A15 Fe in Pm-3n was studied in PBEsol, where its plasma energy (carriers by spin, majority) equals 2.1 eV, its states at Fermi level (carriers by spin, majority) equals 0.55 per eV per atom, its electron phonon coupling lambda (carriers by spin, majority) equals 0.24, its transport electron phonon coupling (carriers by spin, majority) equals 0.30, its plasma energy (carriers by spin, minority) equals 2.1 eV and its states at Fermi level (carriers by spin, minority) equals 0.17 per eV per atom.
HfTeO5 in C2/c was studied in r²SCAN, where its elastic constant (C44) equals 100 GPa, its elastic constant (C55) equals 185 GPa, its elastic constant (C66) equals 65.6 GPa, its elastic constant (C15) equals 167 GPa, its elastic constant (C25) equals -55.0 GPa and its elastic constant (C35) equals -30.7 GPa.
NaSn<sub>5</sub>Br<sub>12</sub> in C2/m was studied in r²SCAN+rVV10, where its net spin moment (with spin-orbit coupling) equals 0.97 μB per formula unit.
Sr<sub>2</sub>La<sub>2</sub>Cr<sub>3</sub>MoO<sub>12</sub> in C2/m was studied in r²SCAN+U, where its electron effective mass equals 2.90 electron masses.
Eu2Zn(BO3)2 in C2/m was studied in r²SCAN, where its quadrupole coupling size (Zn) equals 19.3 MHz, its highest NQR line (Zn) equals 5.70 MHz, its field gradient Vzz (B) equals 2.62 ×10²¹ V/m², its field gradient's asymmetry (B) equals 0.10, its quadrupole coupling size (B) equals 2.57 MHz and its highest NQR line (B) equals 1.29 MHz.
Within r²SCAN, Al<sub>Ga</sub>-S<sub>O</sub> in monoclinic gallium(III) oxide is found to have a metastable transition level above valence band (+3/+2) of -0.16 eV, a metastable transition level above valence band (+2/+1) of 0.89 eV and a metastable transition level above valence band (+1/0) of 0.46 eV.
Ta<sub>2</sub>RhPt in P4/mmm was studied in r²SCAN, where its highest NQR line (Ta) equals 40.8 MHz, its field gradient Vzz (Rh) equals -2.61 ×10²¹ V/m² and its field gradient's asymmetry (Rh) equals 0.00.
Zr<sub>5</sub>AuBi<sub>3</sub> in P6<sub>3</sub>/mcm was studied in r²SCAN, where its volume equals 22.6 Å³ per atom.
Within r²SCAN, Nb4MoO13 in P1 is found to have a density of 5.14 g/cm³, an energy above competing phases of 36 meV/atom and a cohesive energy of 6.47 eV/atom.
VCu in P21/m was studied in PBEsol, where its density of states within about 0.2 eV of the Fermi level equals 0.909 states/eV per atom, its Drude plasma energy (mean over directions) equals 5.197 eV and its resistivity times mean free path, ρλ (mean over directions) equals 7.195 10⁻¹⁶ Ω m².
Pb<sub>6</sub>Se<sub>5</sub> in C2/m was studied in r²SCAN + spin-orbit coupling (remark: The undoped crystal's own electrons and holes change the coefficient by 10 μV/K or more up to 10²⁰ per cm³ at 300 K, up to 10²¹ at 600 K and up to 10²¹ at 900 K, and the second set's often at heavier doping and lower temperature too. Those values, of which some even have their sign reversed, hang on the overlap, and on giving electrons and holes the same relaxation time. r2SCAN can close a real gap. HSE06 gives these bands no gap), where its undoped Seebeck coefficient with scattering by density of states (300 K) equals 9 μV/K, its undoped Seebeck coefficient with scattering by density of states (600 K) equals 15 μV/K and its undoped Seebeck coefficient with scattering by density of states (900 K) equals 18 μV/K.
Within PBEsol, the (111) surface of CuAl in P213 is found to have a surface energy of 1.32 J/m².
HgV<sub>4</sub>O<sub>10</sub> in C2/m was studied in r²SCAN+U, where its mean Bader charge (Hg) equals 0.72 e, its mean Bader charge (V) equals 2.29 e and its mean Bader charge (O) equals -0.99 e.
Within PET-OMat-S (machine-learned potential), Ag<sub>2</sub>CdGeS<sub>2</sub>Te<sub>2</sub> in Fmm2 is found to have a bulk modulus of 44 GPa.
Within r²SCAN+rVV10 and r²SCAN, monoclinic InPSe2S2 in C2 is found to have a largest longitudinal e of 0.21 C/m², a largest longitudinal d of 6.2 pC/N, a largest shear d of 17.2 pC/N, a size of hydrostatic d of 1.9 pC/N, a largest longitudinal g of 70.1 mV m/N and a largest thickness coupling k2 of 1.1 %.
L10 CoPt was studied in PBEsol+DMFT, where its largest lasting moment of a d shell in the paramagnet equals 1.228 μB and its largest instantaneous moment of a d shell equals 1.784 μB.
Tl<sub>2</sub>MgSiS<sub>4</sub> in I-42m was studied in rMGGAC, where its hole mass (harmonic mean over directions) equals 0.702 m_e.
Within rMS-RPBEl, Ga<sub>4</sub>PBi<sub>2</sub>Sb in P-42m is found to have a density of states within about 0.4 eV of the Fermi level of 0.090 states/eV per atom.
Ga<sub>2</sub>SeTe<sub>2</sub> in Imm2 was studied in PET-MAD-S 1.6 (machine-learned potential), where its lowest optical phonon at the zone centre (negative if imaginary) equals 56.99 cm⁻¹, its mean lattice thermal conductivity at 300 K equals 5.760 W/(m K) and its mean lattice thermal conductivity at 300 K with a single isotope of each element equals 5.901 W/(m K).
Within r²SCAN, the (10-11) surface of Tl6TeO6 in R-3 (ending in Tl over TlO) is found to have a surface energy of 0.20 J/m².
Zr<sub>2</sub>IrPdCu<sub>2</sub>Al<sub>2</sub> in P-4m2 was studied in r²SCAN, where its plasma frequency equals 3.55 eV, its rms Fermi velocity equals 3.92 ×10⁵ m/s, its resistivity times mean free path equals 15.6 ×10⁻¹⁶ Ω m², its lowest plasma frequency equals 3.52 eV, its highest plasma frequency equals 3.61 eV and its resistivity times mean free path along best axis equals 15.4 ×10⁻¹⁶ Ω m².
Cm<sub>2</sub>SnS<sub>5</sub> in Pbam was studied in r²SCAN, where its distance to the next valence band of its spin equals 0.13 eV.
BiScS<sub>3</sub> in P2<sub>1</sub>/m was studied in HSE06, where its calculated band gap equals 1.93 eV.
Electrons in Bi2Si3O9 in P63/m was studied in HSE06 + spin-orbit coupling, where its highest power factor over relaxation time (300 K) equals 5.7 ×10¹⁰ W/(m K² s), its highest power factor over relaxation time (600 K) equals 13 ×10¹⁰ W/(m K² s) and its highest power factor over relaxation time (900 K) equals 16 ×10¹⁰ W/(m K² s).
Ca<sub>2</sub>ZrSnO<sub>6</sub> in R3 was studied in r²SCAN, where its hole mass (in the ab plane) equals 5.3 m_e and its hole mass (along c) equals 7.5 m_e.
Zr3InN in P4/mbm was studied in r²SCAN, where its permittivity at 633 nm (ε1) equals 6.2 and its permittivity at 633 nm (ε2) equals 21.
Within HSE06 with spin-orbit coupling where it matters, at 300 K, Sc<sub>3</sub>InS<sub>6</sub> in Fdd2 (carriers: holes) is found to have a density-of-states mass of the holes in HSE06 of 0.97 mₑ.
SrSn in Cmcm was studied in MACE-MPA-0 (machine-learned potential), where its volume equals 35.0 Å³ per atom. In the lab, it shows a volume of 33.92 Å³/atom (diffraction).
Within DD-r²SCANH with spin-orbit coupling, double perovskite Ba<sub>2</sub>CaTeO<sub>6</sub> is found to have a calculated band gap of 6.78 eV.
Within r²SCAN, CaPt<sub>7</sub>Bi<sub>2</sub>P<sub>2</sub> in I4/mmm is found to have an electrons per atom (filled shells, P 3p) of 3.4 and a band centre from the Fermi level (filled shells, P 3p) of -5.21 eV.
Within HSE06+BSE, MgAl<sub>2</sub>Se<sub>4</sub> in Aem2 is found to have a refractive index at 589 nm with excitons of 2.573.
CuInCrTe<sub>3</sub> in P2<sub>1</sub>/m was studied in r²SCAN+rVV10, where its states at the Fermi level equals 0.33 per eV per atom.